Calculated properties

r²SCAN run on tetragonal Y3In4Ge [No. 140] finished: L* = 78, a* coordinate in CIELAB color space = 3, yellowness (b*) = 0.00, metric chroma C*_ab = 3
r2SCAN+rVV10 run on tetragonal Ni3P(100)/tetragonal GeO2(100) interface finished: closest atomic contact across the interface = 1.89 angstrom, dipole potential step across the interface = -1.00 eV
N12 run on perovskite BaSnO3 finished: atomic volume = 13.9 Å^3/atom; vs experiment: volume = 13.87 Å³/atom (diffraction)
r²SCAN run on trigonal Sr6Rh2Pt [No. 162] finished: DOS at E_F = 0.45 per eV per atom
r2SCAN+rVV10 run on triclinic C7H16N6O3 [No. 2] finished: closest H–O contact distance = 0.98 angstrom, closest H–N contact distance = 1.01 angstrom, closest C–H contact distance = 1.08 angstrom, closest C–O contact distance = 1.25 angstrom, closest C–N contact distance = 1.32 angstrom, nearest-neighbour C–C distance = 1.41 angstrom
GGA-PBEsol run on Ba2CaAu [R3m], Rb substituting for Ba (12-fold site), 12.5% Rb finished: DOS within ~0.4 eV of E_F = 1.042 states/eV per atom
r2SCAN+SOC run on rhombohedral V2Mo2O11 [No. 166] (remark: The undoped crystal's own electrons and holes change the coefficient by 10 μV/K or more up to 10¹⁸ per cm³ at 600 K and up to 10¹⁹ at 900 K, and the second set's often at heavier doping and lower temperature too. Those values, of which some even have their sign reversed, hang on the gap, and on giving electrons and holes the same relaxation time. r2SCAN usually makes a gap too narrow. HSE06 gives these bands a gap of 1.74 eV) finished: intrinsic Seebeck coefficient at 600 K = -495 μV K⁻¹, intrinsic Seebeck coefficient at 900 K = -366 μV K⁻¹
r2SCAN+rVV10 run on monoclinic ArSe2 [No. 3] finished: density = 3.59 g/cm^3, decomposition energy (negative if stable) = 11 meV/atom, E_coh = 1.83 eV atom⁻¹